How well do first-principles methods describe LiYF4 (I41/a)?

Shear modulus: calculated: HSE06+D3 35.5 GPa; PBE+D3 32.9 GPa; B3LYP 35.9 GPa; PBE0 35.5 GPa; DFT (PBE) 32.6 GPa; revPBE+D3 32.1 GPa; SCAN 34.5 GPa; DFT-LDA 33.6 GPa; DFT (PBEsol) 32.6 GPa; HSE06 hybrid DFT 35.5 GPa; r2SCAN meta-GGA 34 GPa; RPBE 30.8 GPa; BLYP 33.1 GPa; HSEsol 35.6 GPa | experiment: 35 GPa (Voigt average of ultrasonic elastic constants)
Band gap: calculated: DFT (PBE) 7.94 eV; r2SCAN0 11.67 eV; WC 8.08 eV; DD-RSH-CAM 14.20 eV; HSE06 hybrid DFT 10.33 eV; BLYP 7.91 eV; GW (G₀W₀@r2SCAN) 12.51 eV; PBE+D3 8.07 eV; DFT-LDA 7.82 eV; vdW-DF-cx 8.12 eV; G₀W₀@PBE, on the r2SCAN structure 12.11 eV; LC-ωPBE, on the r2SCAN structure 16.03 eV; PBE0 11.06 eV; r2SCAN meta-GGA 8.92 eV | experiment: 10.0 eV (scheelite); 10.3 eV (scheelite, single crystal)
C12: calculated: vdW-DF3-opt2 57.7 GPa; HSEsol 57.3 GPa; HSE06 hybrid DFT 53.9 GPa; vdW-DF2 50 GPa; r2SCAN meta-GGA 57.2 GPa; DFT-LDA 65.7 GPa; revPBE 42.5 GPa; DFT (PBEsol) 54.5 GPa; SCAN 55.9 GPa; r2SCAN+D3 59.5 GPa; rVV10 54.6 GPa; PBE0 54.1 GPa; B3LYP 52.6 GPa; DFT (PBE) 49.3 GPa | experiment: 60.9 GPa (ultrasonic)
Volume: calculated: DFT (PBEsol) 11.84 Å³/atom; revPBE+D3 12.23 Å³/atom; DFT-LDA 11.26 Å³/atom; LAK 12.02 Å³/atom; r2SCAN meta-GGA 11.89 Å³/atom; r2SCANh 11.83 Å³/atom; HSEsol 11.65 Å³/atom; PBE0 11.98 Å³/atom; rev-vdW-DF2 12.06 Å³/atom; HSE06 hybrid DFT 11.99 Å³/atom; vdW-DF-cx 12.05 Å³/atom; SevenNet-l3i5+D3(BJ) (machine-learned potential) 12.18 Å³/atom; optB86b-vdW 12.02 Å³/atom; DFT (PBE) 12.33 Å³/atom | experiment: 11.93 Å³/atom (diffraction)
Lattice constant c: calculated: MS2 10.74 Å; vdW-DF3-opt2 10.74 Å; DFT (PBE) 10.82 Å; r2SCANh 10.71 Å; PBE0 10.74 Å; BEEF-vdW 10.93 Å; rVV10 10.83 Å; DFT (PBEsol) 10.67 Å; r2SCAN meta-GGA 10.73 Å; revPBE 10.93 Å; HSE06 hybrid DFT 10.74 Å; DFT-LDA 10.54 Å; HSE06+D3 10.68 Å; HSEsol 10.63 Å | experiment: 10.74 Å (scheelite type); 10.735 Å
Melting point: calculated: PET-MAD, by thermodynamic integration, by a universal potential 1068 K | experiment: 1103 K (by differential thermal analysis); 842 °C, or 1115 K (single crystal)